When SrMn₂N₂ (space group I4/mmm, no. 139) is calculated with DFT (r2SCAN), the mass density is 5.57 g cm⁻³, the decomposition energy (negative if stable) is 63 meV atom⁻¹ and the atomisation energy per atom is 4.21 eV atom⁻¹.
We ran DFT (LDA) on NbRu₃Al₂ (space group P3̄m1, no. 164) (remark: doubtful: it includes the strain energy of another functional's geometry) and found that its ΔH_f is -0.62 eV atom⁻¹.
When Er6AcIr2Po2 (space group Imm2) is calculated with DFT (r2SCAN), the ΔH_f is -0.92 eV atom⁻¹.
We ran r2SCAN+rVV10 on Ac2SnTe4Se3 (space group P21/m) (wavelength: 633, thickness: 10) and found that its CIE b* is 1, its C* value in CIELAB colour space is 5, its solar absorptance of a flat surface is 46 %, its daylight transmittance at a film thickness of 10 nm is 60 %, its hyperbolic bandwidth is 1.70 eV and its polarised reflectance contrast ΔR at 633 nm is 32 points.
We ran DFT (r2SCAN) on Hf₅Ga₃ (space group P6₃/mcm, no. 193) and found that its mass density is 11.74 g cm⁻³, its decomposition energy (negative if stable) is -13 meV atom⁻¹, its atomisation energy per atom is 5.55 eV atom⁻¹ and its density of states at the Fermi energy is 0.66 per eV per atom.
When Rb₂SnO₃ (space group Cmcm, no. 63) is calculated with hybrid DFT (HSE06), the theoretical band gap is 3.93 eV.
When PbTiGeO₅ (space group C2/c, no. 15) is calculated with at 0 K, r2SCAN, the largest linear electro-optic coefficient at constant strain is 82.23 pm/V, the maximum clamped electro-optic figure of merit n³r is 1057.0 pm/V and the maximum clamped EO figure of merit n³r/ε_r (ε_r in the field direction) is 10.41 pm/V.
We ran r2SCAN+rVV10 on Rb₂SnBr₄ (space group P4/mmm, no. 123) and found that its magnetization M is 0.00 Bohr magnetons per atom.
We ran DFT (r2SCAN) on tetragonal Heusler Rh₂MnSb and found that its mass density is 10.38 g cm⁻³, its atomisation energy per atom is 4.66 eV atom⁻¹ and its density of states at the Fermi energy is 0.32 per eV per atom.
We ran r2SCAN+rVV10 on Ba(OH)Cl·2H₂O (space group P4/nmm, no. 129) and found that its ΔH_f is -1.63 eV atom⁻¹. Measurements on BaCl2Ba(OH)2(H2O)4 (phase not stated) find a formation enthalpy of -3037.6 kJ/mol (298 K).
When LiLaAl₄Ge₂ (space group R3̄m, no. 166) is calculated with DFT-PBEsol, the mass density is 4.12 g cm⁻³ and the density of states at the Fermi energy is 0.24 per eV per atom.
When rocksalt ZnO is calculated with mBJ, the theoretical largest energy gap near the Fermi level is 2.659 eV and the theoretical electronic gap between occupied and empty levels is 2.659 eV. In experiments on ZnO (P63mc), the band gap is 3.44 eV (0 K, direct).
We ran DFT (r2SCAN) on SrAg₂In₃ (space group P6/mmm, no. 191) and found that its mass density is 7.26 g cm⁻³, its decomposition energy (negative if stable) is 35 meV atom⁻¹, its atomisation energy per atom is 2.77 eV atom⁻¹ and its density of states at the Fermi energy is 0.33 per eV per atom.
We ran DFT (LDA) on Cs₂SiCl₅F (space group I4mm, no. 107) and found that its effective mass of electrons is 0.69 mₑ.
When hcp Sc (space group P6₃/mmc, no. 194) is calculated with PET-OMAD-S (machine-learned potential), the VRH shear modulus G is 25.23 GPa, the Young's modulus E in the Hill approximation is 64.49 GPa, the C11 is 81.87 GPa, the C12 is 30.79 GPa, the C13 is 32.77 GPa and the C33 is 78.96 GPa. As measured, it has a shear modulus of 28.8 GPa (hcp, polycrystal), a Young's modulus of 75.2 GPa (298 K), a C11 of 99.3 GPa (hcp, single crystal, 298 K), a C12 of 39.7 GPa (single crystal), a C13 of 29.4 GPa (hcp, single crystal, 298 K) and a C33 of 105.1 GPa (α, close-packed hexagonal, single crystal, 300 K).
When NiPd (space group I4₁/amd, no. 141) is calculated with DFT-PBE, the theoretical band gap is 0.00 eV.
We ran DFT-PBEsol on cubic BN (under biaxial strain of +3% in the (001) plane) and found that its lowest q = 0 optical phonon frequency ν_opt (minus sign if imaginary) is 979.0 cm-1, its κ_l,avg (300 K) is 680.6 W m⁻¹ K⁻¹, its 300 K lattice thermal conductivity (LTC) transverse to the c axis is 685.3 W m⁻¹ K⁻¹, its lattice thermal conductivity in the c direction at 300 K is 671.2 W m⁻¹ K⁻¹ and its direction-averaged lattice contribution to the thermal conductivity at 300 K with every element isotopically pure is 1425 W m⁻¹ K⁻¹. Measurements on unstrained BN (cubic, F-43m) find a thermal conductivity of 6 W/(cm K) (300 K) and a thermal conductivity of 6 W/(cm K), or 600 W/(m K) (polycrystal). Measurements on unstrained BN (zincblende, F-43m) find a thermal conductivity of 7.4 W/(cm K).
When rocksalt SrO is calculated with GLLB-SC (remark: doubtful), the hole effective mass (harmonic mean over directions) is 1.143 mₑ.
When fluorite-type LuH2 (space group Fm-3m) is calculated with DFT (r2SCAN), the intrinsic resistivity at 300 K is 14.0 μΩ-cm. Experimentally, it has a resistivity of 9.3 μΩ cm (cubic fluorite, 295 K, four-probe resistivity).
When paraelectric LiTaO₃ is calculated with HSE06@PBE, the theoretical lowest direct band-gap energy E_dir is 5.350 eV. As measured, LiTaO3 (R3c) has a smallest direct gap of 4.9 eV (298 K).
When MgZrN2 (space group I41/amd) is calculated with r2SCAN, with polar phonons by Feynman's polaron, the phonon-renormalised electron mass (Fröhlich polaron) is 0.334 mₑ.
When CaMoPt (space group F4̄3m, no. 216) (wavelength: 633, thickness: 10) is calculated with DFT-PBE, the CIE b* is 3, the C* value in CIELAB colour space is 5, the solar absorptance of a flat surface is 41 %, the T_vis (10 nm film) is 37 % and the hyperbolic bandwidth is 0.00 eV.
When Na₂Ag₂Sn (space group P3̄m1, no. 164) is calculated with DFT (r2SCAN), the magnetization M is 0.00 Bohr magnetons per atom.
We ran PBEsol, at 300 K with vibrations on ScB₂C₂ (space group Pmc2₁, no. 26) and found that its mean atomic volume at T = 300 K from the PBEsol functional with lattice vibrations is 9.77 Å³ per atom.